Q: What does r²SCAN give for Hg2Zn3S5 [R3m] (+2% uniaxial strain along [11-20], other dimensions held)?
A: The lowest optical phonon frequency at Γ (imaginary shown as negative) is 22.56 cm^-1.

Q: What does r²SCAN give for B2 Cr1 [R-3m] (remark: the magnetic order is undecided)?
A: The magnetization M is 0.0 Bohr magnetons per atom.

Q: What does r²SCAN give for a Be1 Te3 Zn2(11-20) slab [P3m1] (8.4 Å thick layer)?
A: The calculated VBM–CBM gap is 2.4 eV.

Task: estimate the HSE06 result for F6 Na1 O2 Rb1 Sn2 [Pnma].
Answer: E_form -2.5 eV/atom

Q: What does r²SCAN+U give for Ca2TiTaO6 [P21/m]?
A: The conduction-band effective mass is 0.91 m_e.

Q: What does PBEsol give for Si incorporated on the Sn sublattice in Pd9 Sn2 V1 [P4/mmm] (1 out of 4) (remark: doubtful)?
A: The net magnetic moment of the simulation cell (spin only) is 1.592 μ_B.

Task: estimate the HSE06 + SOC result for hole transport in C1 Ca1 N2 [R-3m].
Answer: Seebeck coefficient α for a doping density of 1e+18/cm³ at 300 K 572 μV K⁻¹, Seebeck coefficient α for a doping density of 1e+19/cm³ at 300 K 375 μV K⁻¹, Seebeck coefficient α for a doping density of 1e+20/cm³ at 300 K 189 μV K⁻¹ and Seebeck coefficient α for a doping density of 1e+21/cm³ at 300 K 59 μV K⁻¹

Task: estimate the r²SCAN result for a neutral As vacancy in AsNbO4 [P21] (24-atom cell).
Answer: net magnetic moment of the simulation cell (spin only) 1 μ_B and maximum site-projected spin moment 0.135 μ_B

Q: What does r²SCAN+rVV10 give for Bi2 Ca1 Te4 [R-3m]?
A: The V_zz at the Ca nucleus is -0.31 ×10²¹ V/m², the η_Q(Ca) is 0.00, the absolute value of eQV_zz/h at the calcium nucleus is 0.310 MHz, the frequency of the uppermost Ca NQR line is 0.066 MHz, the V_zz at the Bi nucleus is 3.83 ×10²¹ V/m² and the η_Q(Bi) is 0.00.

Q: What does r²SCAN give for Sb6O5F8 [P1] (remark: signs depend on the cell's orientation)?
A: The NLO coefficient d14 is 0.45 pm/V, the NLO coefficient d16 is -0.34 pm/V, the NLO coefficient d23 is -0.24 pm/V and the NLO coefficient d12 is -0.21 pm/V.

Q: What does r²SCAN with HSE06 band edges give for Mg incorporated on the La sublattice in monoclinic LaTaO₄ (remark: further charges may be stable)?
A: The N_unpaired (q = +2) is 1 and the N_unpaired (q = -1) is 0.00.

Task: estimate the r²SCAN+rVV10 result for Br5 Cl1 Rb2 Ta1 [I4mm].
Answer: energy offset ΔE to the next same-spin valence band 2.09 eV

Q: What does r²SCAN give for Ni4 Sb4 Ti3 [I-42m]?
A: The effective LO phonon energy ħω_LO is 35 meV.

Task: estimate the r²SCAN result for SrMnFeC2 [I-4m2].
Answer: magnetization M 0.2 Bohr magnetons per atom

Q: What does r²SCAN give for Ti5 W1 Zn2 [I4/mmm]?
A: The μ_0M_s is 0.25 T and the spin polarization of the density of states at the Fermi level is -12 %.

Task: estimate the r²SCAN+rVV10 result for I4 O2 Rb2 U1 [C2/m].
Answer: E above hull 67 meV per atom, cohesive energy E_c 4.08 eV/atom, density 4.75 g/cc and formation energy E_f calculated with spin–orbit coupling (SOC) -1.956 eV/atom

Task: estimate the r²SCAN result for Ag2 Au8 Bi1 [C2/m].
Answer: silver 4d density of states at the Fermi energy per eV per silver atom 0.044, gold 5d density of states at the Fermi energy per eV per gold atom 0.077, bismuth 6s density of states at the Fermi energy per eV per bismuth atom 0.023 and bismuth 6p density of states at the Fermi energy per eV per bismuth atom 0.61

Task: estimate the HSE06@PBE result for demicheleite-(Br) (BiSBr) ((010) in-plane biaxial strain of +2.4%).
Answer: calculated VBM–CBM gap 2.7 eV
When unstrained BiSBr (Pnma) is measured, the band gap is 1.95 eV (experimental value quoted from Springer Materials).

Task: estimate the r²SCAN+U result for Cu3ScGa2O6 [P63/mcm].
Answer: density 5.65 g/cc and formation energy with respect to competing phases 28 meV per atom

Task: estimate the r²SCAN+rVV10 result for Br6 Cu1 I2 K1 [P-1].
Answer: nearest-neighbour Cu–Br distance 2.32 angstrom, nearest-neighbour I–Br distance 2.63 angstrom and nearest-neighbour K–Br distance 3.22 angstrom

Q: What does r²SCAN + SOC give for As1 Ni1 Ta1 [Pnma] (remark: The undoped crystal's own electrons and holes change the coefficient by 10 μV/K or more up to 10²¹ per cm³ at 300 K, up to 10²¹ at 600 K and up to 10²¹ at 900 K, and the second set's often at heavier doping and lower temperature too. Those values hang on the overlap, and on giving electrons and holes the same relaxation time. r2SCAN can close a real gap. HSE06 gives these bands no gap)?
A: The S_undoped(300 K) is 32 μV K⁻¹, the S_undoped(600 K) is 22 μV K⁻¹ and the S_undoped(900 K) is 11 μV K⁻¹.

Task: estimate the r²SCAN result for Fe3 W1 [Cmcm].
Answer: E_form 0.2 eV/atom

Task: estimate the vdW-DF-cx result for Ca1 Sn1 Zn1 [P4/nmm].
Answer: density of states N(E) averaged over approximately E_F ± 0.2 eV 0.217 states/eV per atom

Task: estimate the r²SCAN+rVV10 result for Ag1 As2 Cs4 Cu1 [C2/m].
Answer: occupation n_5p per Cs atom 5.9, band center ε_5p − E_VBM of occupied Cs states -9.92 eV, occupation n_3d per Cu atom 9.8, band center ε_3d − E_VBM of occupied Cu states -1.98 eV, occupation n_4d per Ag atom 9.8 and band center ε_4d − E_VBM of occupied Ag states -4.30 eV

Q: What does r²SCAN give for Au6 Pd5 Zn1 [Cmmm]?
A: The DOS at E_F is 0.37 per eV per atom.

Task: estimate the HSE06 result for an Al2 Ca3 O6(103) slab [I4/mmm] (outermost layer 2 O, subsurface Al and Ca, from the bulk band edges).
Answer: conduction band minimum below the vacuum level 1.0 eV

Task: estimate the r²SCAN result for Ca6 Ga1 Ge2 [Immm].
Answer: occupation n_4p per Ge atom 4.0 and occupied Ge 4p band centre relative to E_F -1.65 eV

Q: What does r²SCAN give for Mn2FePtNi4 [P-1] (remark: doubtful: it relaxed to a cell whose proportions differ from the given one's by over 8%)?
A: The density of states N(E) averaged over approximately E_F ± 0.4 eV is 0.546 states/eV per atom, the spin polarization near the Fermi level is -44.94 %, the maximum site-projected spin moment is 3.773 μ_B and the E_mix (ref. Fe₃PtNi₄ and Mn₃PtNi₄, both C2/m) is 5.918 meV per atom.

Task: estimate the r²SCAN result for CdRuO4 [P2/c].
Answer: occupation n_4d per Cd atom 9.9, band center ε_4d − E_VBM of occupied Cd states -7.34 eV, occupation n_4d per Ru atom 5.4, band center ε_4d − E_VBM of occupied Ru states -5.02 eV, occupation n_2p per O atom 4.9 and band center ε_2p − E_VBM of occupied O states -3.68 eV

Task: estimate the r²SCAN result for Ba2Al6O11 [Pnnm].
Answer: maximum polar-mode LO frequency ω_LO 936 cm^-1

Task: estimate the SevenNet-l3i5 (machine-learned potential) result for Hf6 P2 Ti1 Zr1 [P4/mmm] (remark: without LO-TO splitting).
Answer: ω_max(Γ) 463 cm^-1

Q: What does r²SCAN+rVV10 give for B24 Si5 [P1]?
A: The density is 2.35 g/cc and the cohesive energy E_c is 5.99 eV/atom.